Computed values

When AlZrPd2 (space group No. 194) is calculated with r²SCAN, the ΔHf is -0.85 eV/atom.
When ReO2 (Pbcn) is measured, the formation enthalpy is -445.2 kJ/mol, or -1.538 eV per atom (at 298 K, by a solid-electrolyte electrochemical cell). When rhenium dioxide (space group No. 60) is calculated with r2SCAN+rVV10, the ΔHf is -1.70 eV/atom.
When Sn2RhLa (space group No. 63) is calculated with r²SCAN, the ΔHf is -0.84 eV/atom.
When PbSiN2 (space group No. 122) is calculated with PBEsol+D3(BJ), the ΔHf is -0.66 eV/atom.
We ran r2SCAN+U on CrFr3F6 (space group No. 225) and found that its ΔHf is -3.04 eV/atom.
We ran r²SCAN on CoTi2 (space group No. 63) and found that its ΔHf is -0.23 eV/atom.
We ran r²SCAN on Cu5Na4O10 (space group No. 12) and found that its ΔHf is -1.01 eV/atom.
When AlSiS (space group No. 63) is calculated with r²SCAN, the ΔHf is -0.58 eV/atom.
We ran HSE06 on Re2GaC (space group P63/mmc) (remark: doubtful: it includes the strain energy of another functional's geometry) and found that its ΔHf is 0.35 eV/atom.
When NiIrCo2 (space group No. 123) is calculated with LDA (remark: doubtful: it includes the strain energy of another functional's geometry), the ΔHf is 0.04 eV/atom.
When Al2Hg2ScBa (space group No. 164) is calculated with HSE06, the ΔHf is -0.46 eV/atom.
Measurements on B2S3 (P21/c) find a formation enthalpy of -252.3 kJ/mol, or -0.523 eV/atom (monoclinic, 298 K). When boron sulfide (space group No. 14) is calculated with r2SCAN+rVV10, the ΔHf is -0.48 eV/atom.
We ran rev-vdW-DF2 on SnNi6Hf (space group No. 187) and found that its ΔHf is -0.34 eV/atom.
When Pb7O7BBr3 (space group No. 15) is calculated with optB86b-vdW, the ΔHf is -1.39 eV/atom.
We ran r2SCAN+U on Na2MnNb2O5 (space group R3m) and found that its ΔHf is -2.38 eV/atom.
When ZnRuYSi2 (space group No. 119) is calculated with HSE06 (remark: doubtful: it includes the strain energy of another functional's geometry), the ΔHf is -0.68 eV/atom.
When Al2GaInP4 (space group No. 115) is calculated with GGA-PBEsol, the ΔHf is -0.43 eV/atom.
We ran r2SCAN+rVV10 on Rb6GeCl8 (space group No. 148) and found that its ΔHf is -2.00 eV/atom.
We ran r2SCAN+D3(BJ)-ATM on GaInS2Se (space group No. 36) and found that its ΔHf is -0.82 eV/atom.
We ran r²SCAN on LaPdAg (space group Pnma) and found that its ΔHf is -0.64 eV/atom.
We ran r²SCAN on Zr2Se3 (space group P-31c) and found that its ΔHf is -1.57 eV/atom.
We ran HSE06 on UPS (space group No. 129) (remark: doubtful) and found that its ΔHf is -1.61 eV/atom.
When BiSe2 (space group P-1) is calculated with RPA@r2SCAN (remark: doubtful: it includes the strain energy of another functional's geometry), the ΔHf is -0.28 eV/atom.
We ran r2SCAN+rVV10 on Pb3As2Te2S4 (space group R-3m) and found that its ΔHf is -0.36 eV/atom.